DFT-r2SCAN predicts that a (0 1 0)-oriented BiScO₄ surface (space group No. 13) (top layer 2 O, then Sc) has a γ_surf of 1.26 J/m2.
GW (G₀W₀@r2SCAN) gives Ga3AlP4 (space group P-43m) a calculated bandgap of 2.46 eV.
r2SCAN+rVV10 predicts that ZrRuP₂ (space group No. 63) has a formation energy from the elements of -0.85 eV per atom.
DFT-r2SCAN gives MgSn₃ (space group No. 194) a Sn–Sn nearest-neighbor distance of 3.23 Å and a nearest-neighbour Mg–Sn distance of 3.26 Å.
Experimentally, FeNbO4 (P2/c) has a volume of 10.82 Å³/atom (diffraction). r2SCAN+U gives iron orthoniobate (space group No. 18) a cell volume per atom of 11.0 Å3/atom.
r2SCAN+rVV10 gives PdGa (100)/K₂S₃ (100) (remark: this method failed a lab check: work of separation) a work per unit area to separate the interface into two free surfaces of 0.73 J/m2.
r2SCAN+rVV10 predicts that Sr₄SnS₅ (space group No. 79) has an average Sr vibrational frequency ωav of 121 cm-1, an average Sn vibrational frequency ωav of 83 cm-1 and an average S vibrational frequency ωav of 196 cm-1.
r2SCAN + spin-orbit coupling gives hole transport in Ti₃TeO₈ (space group No. 1) (remark: The holes are so heavy that they may hop rather than move in bands, which the calculation assumes) a Seebeck coefficient S at T = 300 K and doping concentration 1e+18 cm⁻³ of 723 uV/K, a Seebeck coefficient S at T = 300 K and doping concentration 1e+19 cm⁻³ of 525 uV/K, a Seebeck coefficient S at T = 300 K and doping concentration 1e+20 cm⁻³ of 327 uV/K and a Seebeck coefficient S at T = 300 K and doping concentration 1e+21 cm⁻³ of 136 uV/K.
When NiWO4 (P2/c) is measured, the volume is 10.65 Å³/atom (diffraction). PET-OMat-S (machine-learned potential) gives nickel(II) tungstate (space group No. 14) a cell volume per atom of 11.4 Å3/atom.
DFT-r2SCAN gives Li₃NpTi₂S₆ (space group No. 2) a Fermi-level density of states g(EF) in the presence of SOC of 0.06 per eV per atom.
SevenNet-0 (machine-learned potential) gives Cs₂NbO₃F (space group No. 107) (remark: without LO-TO splitting) a top zone-centre optical mode of 780 cm-1.
r2SCAN+rVV10 predicts that Cs₃Nb₂I₉ (space group No. 194) has an electron effective mass in the ab plane of 28 m_0 and a me* along c of 15 m_0.
rVV10 gives NbWS₃Se (space group No. 156) a wavenumber of the lowest-lying optical phonon at the Brillouin zone centre (negative if imaginary) of 23.01 cm-1.
DFT-r2SCAN predicts that Ce2TiTaN5 (space group Cmc21) has a Fermi-level density of states g(EF) in the presence of SOC of 0.52 per eV per atom.
DFT-HSE06 predicts that a (0 1 0)-oriented magnesium sesquicarbide surface (space group No. 12) (t_film = 7.0 Å) has a surface IP of 4.52 eV.
r2SCAN+rVV10 with HSE06 band edges gives the point defect N_Te in AgCdAlTe₃ (space group No. 8) (at (0.16, 0, 0.88) on Wyckoff site 2a, growth optimized to form this defect) (remark: further charges may be stable) a ΔEf(q = -1) with the Fermi energy at the VBM of 3.57 eV.
r2SCAN+rVV10 gives C₈H₂₁NO₃Se (space group No. 2) a number of electrons in occupied 2p states per N atom of 3.1, a nitrogen 2p band centre (filled states only, valence band top at zero) of -6.91 eV, a number of electrons in occupied 4p states per Se atom of 2.2 and a selenium 4p band centre (filled states only, valence band top at zero) of -4.38 eV.
r2SCAN+rVV10 with HSE06 band edges gives BAs (110) contacted by Ir (110) (remark: this method failed a lab check: a barrier's change between two metals on one substrate) a Schottky barrier to the conduction band of 1.25 eV and a Schottky barrier to the valence band of 0.50 eV.
r2SCAN with HSE06 band edges gives the point defect Sr_Ge in zinc-blende GeSi (space group No. 216) (remark: further charges may be stable) a mean phonon energy Eph for capture of a hole by the -1 charge state of 25 meV.
r2SCAN+rVV10 predicts that SrLaCuTe₃ (space group No. 62) has an energy separation between the two highest valence bands of 0.00 eV.
DFT-r2SCAN predicts that Sr₂Cu₂S₃ (space group No. 12) has an rms vibrational amplitude of strontium along a single axis at T = 298 K of 0.100 Å, an rms vibrational amplitude of copper along a single axis at T = 298 K of 0.126 Å and an rms vibrational amplitude of sulfur along a single axis at T = 298 K of 0.101 Å.
HSE06 + spin-orbit coupling predicts that electron carriers in body-centered cubic silver orthophosphate has a Seebeck coefficient S at T = 600 K and doping concentration 1e+18 cm⁻³ of -472 uV/K, a Seebeck coefficient S at T = 600 K and doping concentration 1e+19 cm⁻³ of -277 uV/K and a Seebeck coefficient S at T = 600 K and doping concentration 1e+20 cm⁻³ of -109 uV/K.
DFT-r2SCAN gives RhPb (space group P6/mmm) a nearest-neighbour Rh–Pb distance of 2.77 Å.
r2SCAN + spin-orbit coupling gives C₁₃H₁₈N₂OS (space group No. 9) a SOC-induced valence-band spin splitting of 0.00 meV and a conduction-band spin splitting Δc of 0.00 meV.
DFT-r2SCAN predicts that Gd₂ReC₂ (space group No. 62) has an intraband plasma frequency of 1.73 eV, a vF,rms of 3.24 ×10⁵ m/s, a ρ0 × λ of 57.0 ×10⁻¹⁶ Ω m², a smallest principal plasma frequency of 1.34 eV, a maximum Drude plasma frequency of 1.93 eV and a resistivity scaling figure of merit ρλ for the best axis of 46.5 ×10⁻¹⁶ Ω m².
r2SCAN+rVV10 with HSE06 band edges predicts that the CuZn (110)/monolayer MoTe₂ junction (remark: this method failed a lab check: a barrier's change between two contacts, against spectra) has a Schottky barrier to the conduction band of 0.512 eV and a Schottky barrier to the valence band of 0.864 eV.
DFT-PBEsol predicts that TbPtSb (space group No. 216) has a formation energy from the elements of -1.17 eV per atom.
r2SCAN+U predicts that La₃Al₂TiO₉ (space group No. 12) has a nearest-neighbour Al–O distance of 1.87 Å, a nearest-neighbour Ti–O distance of 1.98 Å and a nearest-neighbour La–O distance of 2.68 Å.
MS2 gives germanium diselenide (space group No. 194) a density of states within about 0.2 eV of the Fermi energy of 0.450 states/eV per atom.
DFT-r2SCAN predicts that CaCu2F8 (space group I422) has a principal component of the electric field gradient at the calcium site of 0.35 ×10²¹ V/m², a Ca-site field-gradient asymmetry parameter of 0.15, an absolute value of the nuclear quadrupole coupling constant of calcium of 0.343 MHz, a frequency of the uppermost Ca NQR line of 0.073 MHz, a principal component of the electric field gradient at the copper site of -24.2 ×10²¹ V/m² and a Cu-site field-gradient asymmetry parameter of 0.03.
r2SCAN+rVV10 gives CsKYb₂P₂ (space group No. 99) (evaluated at temperature T = 300 K) a median heat-carrier speed in the most thermally conductive direction of 1.1 km/s and a median lifetime of phonons carrying heat along the best-conducting direction of 7.0 ps.
DFT-r2SCAN gives Gd5Ru2 (space group C2/c) a shear modulus of elasticity of 22.5 GPa, a Young's modulus of elasticity of 59.9 GPa, a lateral contraction ratio ν of 0.33, a density of 8.81 g/cm^3, a hydrostatic bulk modulus of 59.2 GPa and a universal anisotropic index of 0.32.